- NaMg₂(SeO₃)₂(OH) in Pnma: r2SCAN electron Frohlich coupling 4.09, electron polaron binding 286 meV, mean longitudinal polar phonon 66 meV
- Ba₂Pt₅B₄ in C2/m: r2SCAN states at the Fermi level per eV per atom of its element (Ba 5d) 0.18, states at the Fermi level per eV per atom of its element (Pt 5d) 0.17, states at the Fermi level per eV per atom of its element (B 2p) 0.18
- TaTe4 in P4/mcc: SCAN volume 30 Å³ per atom; vs measured: TaTe4 (P4cc): volume = 28.89 Å³/atom (diffraction)
- MgCdS2 in I-42d: r2SCAN field gradient Vzz (Mg) -0.146 ×10²¹ V/m², field gradient's asymmetry (Mg) 0.00, quadrupole coupling size (Mg) 0.703 MHz, highest NQR line (Mg) 0.211 MHz, field gradient Vzz (Cd) 0.79 ×10²¹ V/m², field gradient's asymmetry (Cd) 0.00
- LiScO₂ in I4₁/amd, substitutional C on the O site (C_O): r2SCAN with HSE06 band edges zero phonon line (electron capture at charge +4) 2.98 eV, relaxation energy (electron capture at charge +4) 1.35 eV, mean phonon energy (electron capture at charge +4) 95 meV, lower bound on the Huang Rhys factor (electron capture at charge +4) 14.2, classical barrier to nonradiative capture (electron capture at charge +4) 0.49 eV, emission peak if radiative (electron capture at charge +4) 1.63 eV
- K3Tm2BiSe6 in C2/m: r2SCAN+rVV10 shifted to the HSE06 gap (remark: 4f levels left out) onset of direct absorption at 1 per μm 3.56 eV, calculated onset above band gap 0.22 eV, onset of direct absorption at 10 per μm 3.67 eV, direct absorption at 589 nm 0.00 per μm, efficiency of an ideal solar cell 0.5 μm thick by direct absorption 0.9 %
- PdN₂F₃ in C2/m: r2SCAN+rVV10 and HSE06 static dielectric constant 4
- BeHg₄S₅ in P3m1: PET-OMAD-S (machine-learned potential) shear modulus (Hill average) 14.36 GPa, Young's modulus (Hill average) 39.92 GPa, elastic constant C11 67.82 GPa, elastic constant C12 49.34 GPa, elastic constant C13 51.23 GPa, elastic constant C33 124.7 GPa
- BaGa₂Te₄ in P4/nbm, temp. 300 K: r2SCAN+rVV10 frequency below which heat is carried (50%) 27 cm-1, frequency below which heat is carried (90%) 92 cm-1
- ordered TlGaS₁.₅Te₀.₂₅Se₀.₂₅ in Cm: PET-OMAD-S (machine-learned potential) volume 24 Å³ per atom
- ZnGaAlTe4 in I-4, at 600 K: r2SCAN+rVV10 cubic forces at classical thermal displacements percent of harmonic 26, four phonon percent of heat carrying phonons scattering 14, tunnelling percent of conductivity 2
- LuB₂C₂ in P4/mbm: r2SCAN unscreened plasma energy of free electrons 5.31 eV, lowest plasmon 1.71 eV, width of clear window above plasmon 0.00 eV, sunlight absorbed by an opaque piece 46 %, daylight through a 10 nm film 63 %, width of hyperbolic range 0.17 eV